DFT results

compound  symmetry  system  method  remark  result  observed
Mn4Co2Po  Cmcm  -  r²SCAN  -  net magnetization 0.0 Bohr magnetons per atom  -
Hf₄SiC₂  P2₁/m  Vac_Si⁰ defect, simulation box of 28 atoms  r²SCAN  -  average outward displacement of the defect's nearest neighbors -0.091 Å; largest displacement of a host atom 0.219 Å  -
barium tellurate  P2₁/c  -  r²SCAN  -  main component Vzz of the EFG tensor at Ba -10.3 ×10²¹ V/m²; Ba quadrupolar asymmetry parameter ηQ 0.79; magnitude of CQ(Ba) 58.6 MHz; highest NQR transition frequency for Ba 32.2 MHz; main component Vzz of the EFG tensor at Te 10.7 ×10²¹ V/m²; Te quadrupolar asymmetry parameter ηQ 0.60  -
GaAlGe2Si4Te2  P3m1  -  r2SCAN+rVV10  -  cell volume per atom 25 Å³ per atom  -
Na₉U₃Si₄O₂₀F₂  P2/m  -  r2SCAN+U shifted to the HSE06 gap  -  computed blueshift of the absorption onset from the bandgap 2.46 eV; threshold energy for direct absorption of 10 per micrometer 4.85 eV; α_direct at λ = 589 nm 0.00 per μm; theoretical maximum power conversion efficiency of a 0.5 μm thick solar cell from direct absorption 0.7 %  -
Cu₅O₂(SeO₃)₂Cl₂  P2₁/c  -  r2SCAN+U  -  energy above the convex hull 0.0 meV atom⁻¹; ρ 4.82 g/cm^3  -
Nb₂Pd₃Pt₃  Pmmm  superlattice with a 1 + 1 repeat  BLYP  doubtful: it includes the strain energy of another functional's geometry  E_f -0.5 eV/atom  -
SrMg₅Bi₄  P-3m1  mobile electrons  r2SCAN with spin–orbit coupling  The undoped crystal's own electrons and holes change the coefficient by 10 μV/K or more up to 10¹⁹ per cm³ at 300 K, up to 10²⁰ at 600 K and up to 10²⁰ at 900 K, and the second set's often at heavier doping and lower temperature too. Those values hang on the gap, and on giving electrons and holes the same relaxation time. r2SCAN usually makes a gap too narrow. HSE06 gives these bands no gap  thermoelectric power at 600 K and a carrier density of 1e+18 cm⁻³ -93 μV/K; thermoelectric power at 600 K and a carrier density of 1e+19 cm⁻³ -135 μV/K; thermoelectric power at 600 K and a carrier density of 1e+20 cm⁻³ -180 μV/K; thermoelectric power at 600 K and a carrier density of 1e+21 cm⁻³ -39 μV/K  -
MgNi₄O₈  R-3m  -  r2SCAN+U  -  E_f -1.2 eV/atom  -
beta-Ga2O3  C2/m  In on Ga's site next to N on O's site  HSE06  -  (+/0) level relative to the valence band maximum 1.62 eV; (+/0) level's depth below the conduction band minimum 2.57 eV; (0/-) level relative to the valence band maximum 2.40 eV; (0/-) level's depth below the conduction band minimum 1.78 eV  -
RbSH  P21/m  -  HSE06  -  computed energy band gap 4.3 eV  -
KBa₂O₆I  R-3  -  HSE06  -  photon energy at which the absorption coefficient reaches 10 μm⁻¹ 6.515 eV; reflectance R at λ = 589 nm 7.986 %; n(589 nm) 1.788; extinction coefficient at 589 nm 0.000; n(193 nm) 2.163; extinction coefficient at 193 nm 0.127  -
CdPSe₃/arsenene bilayer  -  -  r2SCAN+rVV10 with HSE06 band edges  this method failed a lab check: barrier for holes  band offset VBM(arsenene) − VBM(CdPSe₃) 0.567 eV  -
Ag6Ge2O7  P21  -  r²SCAN  -  cell volume per atom 15 Å³ per atom  volume 14.50 Å³/atom (diffraction)
Bi₂O₂Se(103) (I4/mmm)/GeTe(110) (Fm-3m) junction  -  -  r2SCAN+rVV10  -  interface separation energy 0.56 J/m^2; minimum atom–atom distance between film and substrate 1.92 Å  -
CaMg₃Zn₈  P3m1  -  r²SCAN  -  zinc 3d occupation number per atom 10; band center ε_3d − EF of occupied Zn states -7.76 eV  -